Reported measurements

Task: give the experimental result for La2TeO2 (I4/mmm, 10 atoms per cell, X-ray diffraction).
Answer: unit cell volume 222.6 Å³, or 22.26 Å³ per atom

Task: give the experimental result for ZnGa2S4 (thiogallate, I-4, Z = 2).
Answer: unit cell volume 290.4 Å³, or 20.74 Å³ per atom

Task: give the experimental result for KBi2 (cubic, Fd-3m, Z = 8).
Answer: unit cell volume 862.5 Å³, or 35.94 Å³ per atom

Q: What unit cell volume has been measured for Ca2BiAsO6 (Cmc21, Z = 4, diffraction)?
A: 589.9 Å³, or 14.75 Å³ per atom.

Q: What unit cell volume has been measured for TiO (NaCl type, Fm-3m, 8 atoms per cell, disordered vacancies, about 15% on both sites, X-ray diffraction)?
A: 73.11 Å³, or 9.14 Å³ per atom.

Task: give the experimental result for HoS (Fm-3m, 8 atoms per cell, diffraction).
Answer: unit cell volume 162.9 Å³, or 20.36 Å³ per atom

Task: give the experimental result for C5H10O6N2 (P21, Z = 2, 80 K, diffraction).
Answer: unit cell volume 414.3 Å³, or 9.01 Å³ per atom

Q: What unit cell volume has been measured for Fe3Al2(SiO4)3 (almandine, Ia-3d, 160 atoms per cell)?
A: 1531 Å³, or 9.57 Å³ per atom.

Q: What unit cell volume has been measured for Li7Br3O2 (I4/mmm, 24 atoms per cell, diffraction)?
A: 351.8 Å³, or 14.66 Å³ per atom.

Q: What unit cell volume has been measured for Pt2MnAl (L2_1, Fm-3m, 16 atoms per cell, some L1_0 phase present)?
A: 243 Å³, or 15.19 Å³ per atom.

Q: What unit cell volume has been measured for SnTb3C (cubic antiperovskite, Pm-3m, Z = 1)?
A: 116.6 Å³, or 23.33 Å³ per atom.

Task: give the experimental result for LaPt4Ge12 (Im-3, Z = 2).
Answer: unit cell volume 641.3 Å³, or 18.86 Å³ per atom